First-principles data

Q: What does a search for surface states (r²SCAN+rVV10) give for rhombohedral As1 In1 Se1 Zn1 in R3m (remark: may differ on a face or cut of like energy)?
A: The calculated band gap narrowing due to unoccupied surface states is 0.00 eV, the calculated band gap narrowing due to occupied surface states is 0.00 eV and the calculated combined extension of occupied and unoccupied surface states into the gap is 0.00 eV.

Task: estimate the r²SCAN result for triclinic ordered Cs0.75K0.25HO in P1.
Answer: bulk modulus B 21 GPa

Task: estimate the HSE06 with spin–orbit coupling result for tetragonal Ga2 Ge1 Se1 in I-42d.
Answer: S_undoped(900 K) with DOS scattering -600 μV/K

Task: estimate the HSE result for orthorhombic Bi1 F1 O1 in Pnma.
Answer: calculated direct band gap 4.63 eV, calculated band gap in the presence of spin-orbit coupling 4.12 eV and calculated lowest direct bandgap including spin-orbit interaction 4.19 eV
Experiment gives Bi1 F1 O1 (P4/nmm) a band gap of 3.64 eV and an optical gap of 3.67 eV (from a Tauc plot for an indirect gap, at an unstated temperature, by diffuse reflectance, on a powder).